Ta-Nb-Mo compound TaNb2Mo3 in Amm2, No. 38; HSEsol; calculated electronic band gap: 0.00 eV
Ga2GeS in R-3m, No. 166; LDA; lowest zone-centre optic mode frequency (negative when imaginary): 104.5 1/cm
LaAlN2 (lanthanum aluminum nitride) in P4/nmm, No. 129; HSE06; hole Fermi surface complexity factor (HSE06): 18.6; minimum effective mass of holes over all directions at the HSE06 level: 0.48 m_e; HSE06 minimum direct VB1–VB2 splitting near the VBM: 0.00 eV; assured p-type complexity factor at the HSE06 level: 12.8; assured valence-band density of states effective mass at the HSE06 level: 3.84 m_e
scheelite-type barium molybdate(VI); r2SCAN; modulus of rigidity: 25.7 GPa; Young's modulus: 67.9 GPa; negative ratio of transverse to axial strain: 0.32; density: 4.91 g/cm3; B: 63.0 GPa; elastic anisotropy (universal index): 0.65; vs observed: density 4.975 g/cm³ (scheelite), bulk modulus 56 GPa (scheelite, high-pressure synchrotron powder X-ray diffraction)
Sr2CrNbO6 (strontium chromium niobium oxide) in C2/m, No. 12, ε_[010] = +3%, uniaxial; CAM-B3LYP (remark: not the ground state); largest local magnetic moment (spin contribution): 2.566 μB; energy difference ΔE with respect to the unstrained lattice: 9.191 meV/atom; uniaxial stress (tension positive): 7.974 GPa
I41/amd TiO2(101) on C2/c SnNb2O6(100); r²SCAN+rVV10; work of separation (WoS): 0.36 J/m2; smallest cross-interface atomic separation: 2.53 Å; dipole-induced potential shift at the interface: 0.09 eV
Ga4BP5 in I-4m2; LDA; calculated electronic band gap: 0.57 eV
tetragonal NbRu; r2SCAN; magnetic moment: 0.21 μB/atom
LiLa(CN2)2 in P21/m, No. 11; r2SCAN; average volume per atom: 12.8 Å3/atom
BaTi2As2O in P4/mmm, No. 123, (001)-oriented surface; LDA; workfunction: 1.64 eV
Sc-Nb-Co compound ScNbCo4 in F-43m, No. 216; LDA; DOS near EF (about ±0.2 eV): 1.293 states/eV per atom
Ta-W-Mo compound TaW2Mo in Immm, No. 71, (101)-oriented surface, Mo-terminated, with W beneath; r2SCAN; workfunction: 3.64 eV
ZnGa2GeN4 in I-42m; GW (G0W0 from r²SCAN); calculated minimum vertical gap between the valence and conduction bands: 3.24 eV; quasiparticle residue at the top of the valence band: 0.78; quasiparticle weight at the conduction band minimum: 0.82; calculated Eg^SOC: 3.24 eV; calculated direct band gap with SOC: 3.24 eV; vs observed: ZnGa2GeN4 (alloy, P63mc): band gap 3.02 eV
PbSb2O6-type strontium metaantimonate in P-31m, No. 162, (10-10)-oriented surface, terminated by half a layer of SrO2, with Sb beneath, from the bulk band edges; r2SCAN; surface ionization potential (IP): 7.07 eV
Hf3Zn in Pm-3m; r2SCAN (remark: metallic, and in good metals electrons carry most of the heat); ratio of bulk to shear moduli (K/G): 1.92; speed of sound (longitudinal): 3.81 km/s; speed of sound (transverse waves): 2.11 km/s; mean sound speed: 2.36 km/s; Debye characteristic temperature: 259 K; κ_min: 0.61 W/(m·K)
TaCr2BC in Pmc21, No. 26; PBEsol (remark: without LO-TO splitting); highest phonon wavenumber at q = 0 (without LO–TO splitting): 741 1/cm
Ba2Nb2O7 in Cmc21; HSE06; calculated electronic band gap: 4.26 eV
NbFe10Co18Ni4Cu2Ga13 in Pm; r2SCAN; density: 8.67 g/cm3; E_hull (compound itself excluded from the hull): 61 meV/atom; cohesive energy per atom: 4.42 eV/atom; D(EF): 0.25 per eV per atom
Al16Hf7PO39N in P1, No. 1; r²SCAN0; average volume per atom: 10.8 Å3/atom
Y-Hf-Ru compound YHf3Ru4 in R-3m, No. 166; r2SCAN (remark: metallic, and in good metals electrons carry most of the heat); ratio of bulk to shear moduli (K/G): 2.00; speed of sound (longitudinal): 4.98 km/s; speed of sound (transverse waves): 2.73 km/s; mean sound speed: 3.04 km/s; Debye characteristic temperature: 349 K; κ_min: 0.86 W/(m·K)
ScP5 (scandium phosphide) in P21/m, No. 11, at T = 300 K; r2SCAN; phonon frequency below which 50% of the heat is carried for a grain size of 100 nm: 108 1/cm; phonon frequency below which 90% of the heat is carried for a grain size of 100 nm: 206 1/cm
Si2GeSn in R-3m, No. 166; LDA; lowest zone-centre optic mode frequency (negative when imaginary): 54.35 1/cm
AgCd2AlTe4 (silver cadmium aluminum telluride) in I-4, No. 82, (100)-oriented surface; r2SCAN; surface energy σ: 0.44 J/m2
TaS5 (tantalum sulfide) in P21/m, No. 11, electrons; HSE06 + SOC; thermoelectric power at 300 K and a carrier density of 1e+18 cm⁻³: -7 uV/K; thermoelectric power at 300 K and a carrier density of 1e+19 cm⁻³: -7 uV/K
Ba-Ca-Zn compound BaCa5Zn4 in P4/mmm, No. 123; r2SCAN; λ_dip (reflectance): 620 nm; dip reflectance: 56 %
Al4SnO7 (aluminum tin oxide) in Pmn21, No. 31, (210)-oriented surface, AlO3-terminated, with Al beneath; r2SCAN; outward relaxation of surface Al atoms relative to the slab center: -0.67 Å
Mn-Cr-Ga compound Mn2CrGa in P4/mmm, No. 123; r²SCAN + SOC; anisotropy constant K: 0.45 MJ/m³; magnetocrystalline energy: 0.055 meV per magnetic atom; anisotropy field: 1.4 T; magnetic hardness parameter κ: 0.91; upper bound on (BH)_max: 136 kJ/m³; total spin magnetisation (μ₀M_spin): 0.83 T
Fe-Rh-Pt compound Fe2RhPt2 in C2/m, No. 12; r2SCAN; avg. Bader vol. (Fe): 10.1 Å3; avg. Bader vol. (Rh): 15.1 Å3; avg. Bader vol. (Pt): 17.5 Å3
CaZn4Se5 (calcium zinc selenide) in I-4m2, No. 119; PET-MAD-S 1.6 (machine-learned potential); lowest zone-centre optic mode frequency (negative when imaginary): 27.45 1/cm
Ti4AsN2S in P-6m2, No. 187; r2SCAN; stiffness coefficient c11: 337 GPa; stiffness coefficient c12: 103 GPa; stiffness coefficient c13: 122 GPa; stiffness coefficient c33: 365 GPa; stiffness coefficient c44: 151 GPa
yellow-phase caesium tin iodide in Pnma, No. 62, geometry optimized at the r²SCAN+rVV10 level; B3LYP; calculated minimum vertical gap between the valence and conduction bands: 3.22 eV
Ag2TeSe in Cm, No. 8; r²SCAN + SOC (remark: The undoped crystal's own electrons and holes change the coefficient by 10 μV/K or more up to 10²¹ per cm³ at 300 K, up to 10²¹ at 600 K and up to 10²¹ at 900 K, and the second set's often at heavier doping and lower temperature too. Those values, of which some even have their sign reversed, hang on the overlap, and on giving electrons and holes the same relaxation time. r2SCAN can close a real gap. HSE06 gives these bands no gap); Seebeck coefficient S of the undoped material at 300 K: -10 uV/K; Seebeck coefficient S of the undoped material at 600 K: -19 uV/K; Seebeck coefficient S of the undoped material at 900 K: -25 uV/K